According to r2SCAN+rVV10 with HSE06 band edges, Bi on Ca's site in Ca2Bi2Se5 (P-3m1) (in the growth that favours it most) (remark: further charges may be stable) has a formation energy ΔE_f with the Fermi level at the center of the bandgap of -0.01 eV.
According to DFT (r2SCAN), SrCaZnAl (F-43m) has a cell volume per atom of 27.8 Å3/atom.
According to DFT (PBEsol), cubic magnesium zinc thallium fluoride (MgZnTl₂F₆) (Fm3̄m) has a minimum optical phonon frequency ω_min at the Γ point (imaginary modes negative) of 58.26 cm⁻¹, a relative permittivity ε_r (electronic contribution, averaged over directions) of 3.379, a direction-averaged n(0) of 1.838 and a birefringence n_∥ − n_⊥ relative to the optic axis of 0.000.
At the DFT (r2SCAN) level, CrB-type SrSi shows an interband part of Im ε(ω) at a photon energy of 3 eV of 12 and an interband part of Im ε(ω) at a photon energy of 5 eV of 6.3.
According to DFT (PBEsol), P replacing S (P_{S}) in triclinic K₂MoO₃S (P1̄) (1 in 4) (remark: doubtful: it relaxed to a cell whose proportions differ from the given one's by over 8%) has a substitution energy of 2.87 eV.
At the PET-OMat-S (machine-learned potential) level, LaAgGa2Al (I-4m2) shows a minimum optical phonon frequency ω_min at the Γ point (imaginary modes negative) of 58.37 cm⁻¹.
At the r2SCAN+U+rVV10 level, monoclinic rubidium copper vanadium chloride (RbCuVCl₆) (C2) shows a Rb 4p PDOS per atom integrated over occupied states of 6.0, an occupied Rb 4p band center relative to the valence band maximum of -9.47 eV, a Cu 3d PDOS per atom integrated over occupied states of 9.4, an occupied Cu 3d band center relative to the valence band maximum of -2.21 eV, a V 3d PDOS per atom integrated over occupied states of 3.4 and an occupied V 3d band center relative to the valence band maximum of -1.89 eV.
According to DFT (r2SCAN), Ba6Sc2Al4O15 (P2/c) has a C44 of 65.8 GPa, a C55 of 75.9 GPa, a C66 of 70.0 GPa, a C15 of 6.0 GPa, a C25 of 0.4 GPa and a C35 of -5.5 GPa.
At the DFT (r2SCAN) level, NiAl (Pmmn) shows a DOS within ~0.4 eV of E_F of 0.433 states/eV per atom, a Hill shear modulus of 74.32 GPa, a VRH-averaged elastic modulus E of 194.7 GPa, an energy relative to the CsCl-type phase of 74.35 meV atom⁻¹, a polycrystalline Poisson's ratio ν (Hill average) of 0.310 and a polycrystalline longitudinal elastic wave velocity v_l of 6.705 km/s. As measured, NiAl (Pm-3m) has a Young's modulus of 193 GPa (polycrystal, 295 K) and a Poisson's ratio of 0.313 (polycrystal, 295 K). As measured, NiAl (B2, Pm-3m) has a shear modulus of 71.5 GPa (298 K).
According to hybrid DFT (HSE06), trigonal tin tungsten molybdenum sulfide (SnWMoS₆) (P3m1) (remark: doubtful: it includes the strain energy of another functional's geometry) has a ΔH_f of -0.39 eV per atom.
According to DFT (r2SCAN), monoclinic intermetallic Pd₃Pt₇ (C2/m) has a μ_0M_s of 0.18 T and a spin polarization at E_F of -19 %.
According to optPBE-vdW, triclinic SiGeSe₄O₁₂ (P1̄) has a ΔE_mix vs. P21/c GeSe₂O₆ and P21/c SiSe₂O₆ of 1.569 meV atom⁻¹.
At the r2SCAN+rVV10 level, monoclinic Sb₂Se (C2/m) (remark: metallic, and in good metals electrons carry most of the heat) shows a bulk-to-shear modulus ratio of 2.08, a longitudinal speed of sound of 3.88 km/s, a transverse acoustic velocity of 2.10 km/s, an average acoustic velocity of 2.35 km/s, a Debye characteristic temperature of 232 K and a minimum lattice contribution to the thermal conductivity of 0.50 W/m·K.
At the hybrid DFT (HSE06) level, MgCdPb2Sb4 (I-4) shows a ΔH_f of -0.05 eV per atom.
According to DFT (r2SCAN), monoclinic intermetallic Zr₂NiBi (P2₁/m) has a distance between the nearest zirconium and nickel atoms of 2.65 Å and a distance between the nearest nickel and bismuth atoms of 2.71 Å.
At the hybrid DFT (HSE06) level, tetragonal intermetallic Hf₂Pt₉Zn (P4/mmm) shows a DOS within ~0.4 eV of E_F of 0.411 states/eV per atom.
At the hybrid DFT (HSE06) level, a Te-on-Hg antisite (Te_{Hg}) in tetragonal ordered Hg₀.₂₅Cd₀.₇₅Te (P4̄m2) shows a (+2/+1) level relative to the valence band maximum of 0.19 eV, a (+2/+1) level's depth below the conduction band minimum of 0.92 eV, a (+1/0) level relative to the valence band maximum of 0.34 eV, a (+1/0) level's depth below the conduction band minimum of 0.78 eV, a (0/-2) level relative to the valence band maximum of 1.00 eV and a (0/-2) level's depth below the conduction band minimum of 0.12 eV.
At the DFT (r2SCAN) level, monoclinic calcium tin oxide (CaSnO₃) (C2/c) shows a cell volume per atom of 12.5 Å3/atom. Measurements on CaSnO3 (Pm-3m) find a volume of 10.97 Å³/atom (diffraction).
At the r2SCAN with spin–orbit coupling level, C15H15BrO3 (P21) shows a r2SCAN E_g w/ SOC of 3.25 eV.
At the phonons alone in PBEsol, with the spins held in order, at 300 K level, monoclinic intermetallic Co₃Pt₈ (C2/m) shows a phonon-limited electron MFP at 300 K of 12.1 nm and a phonon-limited electrical resistivity at 300 K of 13.87 μΩ·cm.
According to DFT (r2SCAN), tetragonal intermetallic Sr₂NiIr₃Sn₄ (P4̄m2) has an electric field gradient V_zz at Sr of 2.47 ×10²¹ V/m², a quadrupole asymmetry parameter for strontium of 0.54, a magnitude of C_Q(Sr) of 18.2 MHz, a position of the highest-frequency peak in the strontium NQR spectrum of 2.96 MHz, an electric field gradient V_zz at Ni of 1.37 ×10²¹ V/m² and a quadrupole asymmetry parameter for nickel of 0.00.
According to hybrid DFT (HSE06), K4Au2PBi (Amm2) (+1% uniaxial strain along [100]) (remark: doubtful) has a m_h* (harmonic average over directions) of 1.090 m0.
According to r2SCAN+U, orthorhombic CsFeBP₃O₁₁ (Pnma) has a maximum local spin magnetic moment μ_spin within a sphere of 4.09 μB, an average spin splitting in the highest 1 eV of occupied states of 0.010 eV, a mean spin-splitting energy over the first 1 eV of the unoccupied bands of 0.00 eV and an energy by which the best altermagnetic configuration is favored over the best non-altermagnetic one of 2.6 meV per magnetic atom.
According to r2SCAN+rVV10, monoclinic C₄H₁₆Cl₂N₂O₁₀ (P2₁/c) has an energy separation between the two highest valence bands of 0.00 eV.
According to PET-OMat-S (machine-learned potential), Co3GeAl2 (P4/mmm) has a minimum optical phonon frequency ω_min at the Γ point (imaginary modes negative) of 118.7 cm⁻¹.
According to DFT (r2SCAN), tetragonal intermetallic CaAu₂Ga₆ (P4/mmm) has a L* value of 92, a CIELAB red-green coordinate a* of 0.00, a b* of 1 and a C*_ab of 1.
According to r2SCAN with spin–orbit coupling, conduction electrons in monoclinic Zr₂TiNi₃PdAs₄ (Pm) (remark: The undoped crystal's own electrons and holes change the coefficient by 10 μV/K or more up to 10²¹ per cm³ at 300 K, up to 10²¹ at 600 K and up to 10²¹ at 900 K, and the second set's often at heavier doping and lower temperature too. Those values hang on the overlap, and on giving electrons and holes the same relaxation time. r2SCAN can close a real gap. HSE06 gives these bands no gap) has a maximum power factor divided by relaxation time at 300 K of 8.4 ×10¹⁰ W/(m K² s), a maximum power factor divided by relaxation time at 600 K of 9.3 ×10¹⁰ W/(m K² s) and a maximum power factor divided by relaxation time at 900 K of 5.7 ×10¹⁰ W/(m K² s).
At the r2SCAN with HSE06 band edges level, a vacant Zn site (Va_{Zn}) in hexagonal BaZn(BO₃)F (P6̄) shows a PL FWHM (300 K, electron capture, initial charge -1) of 0.84 eV.
According to r2SCAN+rVV10, orthorhombic barium strontium zinc phosphide (BaSrZnP₂) (Cmc2₁) (at 300 K) has a κ_L along a in a single 100 nm grain of 1.7 W/m·K, a lattice thermal conductivity along the b axis within a single 100 nm grain of 0.83 W/m·K and a c-axis lattice thermal conductivity of a single 100 nm grain of 1.2 W/m·K.
According to r2SCAN+DMFT at 600 K, triclinic Cu₃(AsO₄)₂ (P1̄) (double counting: following, bands: r2scan, kelvin: 600) has a magnetic-ion PDOS normalized to the total DOS at the poorer DMFT gap edge (0 when the gap is absent or determined by a wide band) of 60 %.
At the r2SCAN+rVV10 level, orthorhombic cesium lithium vanadium sulfide (Cs₂LiVS₄) (Fddd) shows a calculated minimum direct band gap of 1.83 eV.
According to DFT (r2SCAN), monoclinic GdYW₂Si₂C (Cm) has a cell volume per atom of 17.7 Å3/atom.